VFe3N (space group #123), ε_biax = -1.5% in the (110) plane; DFT-PBE (remark: doubtful); computed band gap 0.00 eV
KAuI3 (space group #14); r2SCAN+rVV10; volume 38.5 Å³ per atom; vs experiment: volume 39.01 Å³/atom (diffraction)
Ti2RhCu (space group #99); DFT (r2SCAN); c-axis resistivity scaling figure of merit (ρ0λ) 13.41 10⁻¹⁶ Ω m²
CsAuS (space group #63); vdW-DF-cx; magnetic moment per atom 0.00 μ_B/atom